r²SCAN run on V (space group Pm3̄n) finished: atomic volume = 13.5 Å3/atom; vs experiment: V (Im-3m): volume = 13.85 Å³/atom (diffraction)
HSE run on AlAsO3 (space group Pnma) finished: atomic volume = 9.8 Å3/atom
r²SCAN+rVV10 run on C12H12CuN10O2 (space group P21/c) finished: atomic volume = 9.6 Å3/atom
r²SCAN+rVV10 run on CaGeAs (space group P4/nmm) finished: atomic volume = 23.9 Å3/atom
r²SCAN+rVV10 run on SnSiO₃ (space group R3̄) finished: atomic volume = 13.3 Å3/atom
PET-OMat-S (machine-learned potential) run on Y₂C₃ (space group I4̄3d) finished: atomic volume = 14.0 Å3/atom
r²SCAN run on MgYScIn (space group F4̄3m) finished: atomic volume = 24.4 Å3/atom
r²SCAN+D3(BJ) run on C₂H₆Zn (space group P2₁/c), P = 4 GPa finished: atomic volume = 7.5 Å3/atom